Computed values

[r2SCAN+SOC] orthorhombic O3 Pd1 Sr2 (Immm) (remark: The undoped crystal's own electrons and holes change the coefficient by 10 μV/K or more up to 10¹⁹ per cm³ at 600 K and up to 10²⁰ at 900 K, and the second set's often at heavier doping and lower temperature too. Those values, of which some even have their sign reversed, hang on the gap, and on giving electrons and holes the same relaxation time. r2SCAN usually makes a gap too narrow. HSE06 gives these bands a gap of 2.03 eV): a-axis electrical conductivity per relaxation time σ/τ of the undoped material at 300 K = 2.3e-05 ×10¹⁸ per Ω m s, a-axis electrical conductivity per relaxation time σ/τ of the undoped material at 600 K = 0.013 ×10¹⁸ per Ω m s, a-axis electrical conductivity per relaxation time σ/τ of the undoped material at 900 K = 0.13 ×10¹⁸ per Ω m s, intrinsic b-axis conductivity normalised by the relaxation time τ at 300 K = 0.00061 ×10¹⁸ per Ω m s, intrinsic b-axis conductivity normalised by the relaxation time τ at 600 K = 0.40 ×10¹⁸ per Ω m s, intrinsic b-axis conductivity normalised by the relaxation time τ at 900 K = 4.0 ×10¹⁸ per Ω m s
[Boltzmann equation in the hybrid HSE06] orthorhombic Ba1 Ge6 N8 (Imm2): proportion of lattice thermal conductivity due to interband phonon tunnelling at 300 K (Boltzmann transport, HSE06) = 2.74 %, average phonon linewidth-to-frequency ratio at 300 K from the Boltzmann transport equation with HSE06 = 0.87 %, average lattice thermal conductivity at 300 K (HSE06) = 9.92 W m-1 K-1
[r2SCAN+SOC] chalcopyrite CuGaS2 (I-42d): VB spin splitting = 0.00 meV, energy separation of the spin-split conduction bands = 0.00 meV
[r2SCAN] HfGeTe (P4/nmm), (001) surface: E_vac − E_F = 4.67 eV
[HSE06] AgNiF3 (Cmcm), (001) surface, ending in F over Ni, from the bulk band edges: E_vac − E_VBM = 7.80 eV
[r2SCAN+U] Sr3NiGe2O8 (P-3m1): hull distance = 44 meV/atom, ρ_calc = 5.24 g/cm³
[rev-vdW-DF2] cubic In1 Li1 (Fd-3m): bulk modulus B_0 = 34 GPa; vs experiment: bulk modulus 47 GPa
[PBEsol] tetragonal YSi2, uniaxially strained by -1.5% along [100]: DOS within ~0.2 eV of E_F = 0.391 states/eV per atom, strain energy = 0.247 meV/atom, axial stress under uniaxial loading (tensile positive) = -0.803 GPa
[PBEsol] trigonal Ca3 Cu2 Mg2 P4 (P-3m1): E_form = -0.92 eV/atom
[r2SCAN+rVV10] trigonal Br1 Cl3 H2 Y2 (P3m1): hull distance = 1 meV/atom, E_coh per atom = 4.37 eV/atom, ρ_calc = 3.78 g/cm³
[LDA] orthorhombic Cs3 O2 S2 V1 (Imm2) (remark: doubtful: it includes the strain energy of another functional's geometry): E_form = -1.83 eV/atom
[r2SCAN+rVV10 shifted to the HSE06 gap] monoclinic Bi1 Na1 Pb1 S3 (P21/m): principal refractive index at 589 nm (axis nearly normal to the ab plane) = 3.50, index of refraction for b-polarized light (589 nm) = 3.70, refractive index at 589 nm in a direction 4° from the a axis = 3.70
[MEAM (force field)] L12 TiCo3 (Pm-3m), biaxially strained by -1.2% in the (111) plane: mean atomic volume = 11.5 Å^3/atom; vs experiment: unstrained TiCo3 (Pm-3m): volume 11.80 Å³/atom (diffraction)
[HSE06+D3] orthorhombic Al1 Nd3 O6 (Cmc21): E_form = -3.49 eV/atom
[HSE06] tetragonal Co2 Fe1 N1 Ni1 (P4/mmm): lowest zone-center optical phonon frequency (negative if imaginary) = 117.5 cm-1
[r2SCAN] Zr2BS MAX phase: ρ_calc = 5.65 g/cm³, energy above the convex hull of competing phases = -49 meV/atom, E_coh per atom = 6.51 eV/atom, density of states at the Fermi energy = 0.40 per eV per atom
[TASK] monoclinic Cd1 S1 Se2 Zn2 (Cm): effective mass of electrons = 0.18 m_0
[r2SCAN] rhombohedral Au4 Ca1 Sn2 Sr1 (R-3m): magnitude of C_Q(Ca) = 0.153 MHz, highest NQR transition frequency for Ca = 0.033 MHz, principal EFG component V_zz at the Sn site = 2.49 ×10²¹ V/m², η of the EFG at Sn = 0.00
[r2SCAN] triclinic Ag2 Bi2 Cl2 S3 (P-1): energy separation ΔE to the next valence band = 0.01 eV
[r2SCAN shifted to the HSE06 gap] Na4Ga3Ge3O12I (P-43n): photon energy at which the direct absorption coefficient reaches 10 μm⁻¹ = 5.74 eV, α_dir(589 nm) = 0.00 per μm, ideal PCE at 0.5 μm absorber thickness (direct transitions only) = 0.0 %
[r2SCAN] RhIrO4 (Cmmm): principal EFG component V_zz at the Rh site = -3.33 ×10²¹ V/m²
[r2SCAN] La5O2NS4 (C2/m), (001) surface, ending in half a plane of S over LaS, from the bulk band edges: E_vac − E_VBM = 5.19 eV
[r2SCAN] MgCuP (P4/nmm), Mg 2p core level, reference: magnesium, in space group 194: BE relative to the VBM = 50.97 eV, shift in binding energy = 1.47 eV, initial-state CLS = 0.73 eV, final-state relaxation component of ΔBE = 0.75 eV
[r2SCAN] BaSrPt8B2 (P6/mmm): nearest-neighbour Pt–B distance = 2.21 angstrom, distance between nearest platinum atoms = 2.78 angstrom, nearest-neighbour Ba–Pt distance = 3.18 angstrom, nearest-neighbour Sr–Pt distance = 3.24 angstrom